Calculated properties

| Crystal | Space group | Case | Method | Result | experimental value |
|---|---|---|---|---|---|
| orthorhombic ordered Zr0.25Ti0.75O2 | C222 | - | DFT (LDA) | volume 11.8 Å^3/atom | - |
| O3-NaScO2 | R-3m | at 8 GPa | DFT (LDA) | volume 10.4 Å^3/atom | NaScO2 (R-3m) at ambient pressure: volume 11.77 Å³/atom (diffraction) |
| trigonal Sr4Ta2O9 | P-3m1 | - | DFT-r2SCAN | theoretical density 6.21 g/cm³; signed distance to the hull of all other phases (positive above) 56 meV per atom; atomization energy per atom 6.46 eV atom⁻¹ | - |
| LaMnNS | P4/nmm | - | r2SCAN+rVV10 | formation energy from the elements -1.18 eV atom⁻¹ | - |
| tetragonal Ba2NiTiO5 | P4/mmm | - | r2SCAN+rVV10 | formation energy from the elements -2.83 eV atom⁻¹ | - |
| TiCuAl | F-43m | - | DFT-r2SCAN | K0 119 GPa | - |
| HfSiO4 | I41/amd | (310) surface | DFT-r2SCAN | surface energy γ 1.40 J/m² | - |
| tetragonal TiMo3 | P4/mmm | - | DFT-PBEsol | lowest optical phonon frequency at Γ (imaginary shown as negative) 152.3 1/cm; ρph(300 K) in the ab plane 6.361 μΩ·cm; c-axis electron-phonon resistivity at 300 K 7.492 μΩ·cm; electron mean free path (EMFP) at 300 K 11.03 nm | - |
| trigonal BaMnIrO6 | P312 | - | r2SCAN+U | largest atomic magnetic moment 2.58 μ_B; magnetic polarization J 0.00 T | - |
| orthorhombic FeTi2O6 | Fddd | - | r2SCAN+U | formation energy from the elements -2.56 eV atom⁻¹ | - |
| tetragonal La2Sc2PbSi | I4mm | cell parameters taken from La2Sc2GeSi | DFT-PBEsol | N(E) within ~0.2 eV of EF 1.262 states/eV per atom | - |
| TiAu2In | Fm-3m | - | PET-OMAD-S (machine-learned potential) | lowest optical phonon frequency at Γ (imaginary shown as negative) 82.64 1/cm | - |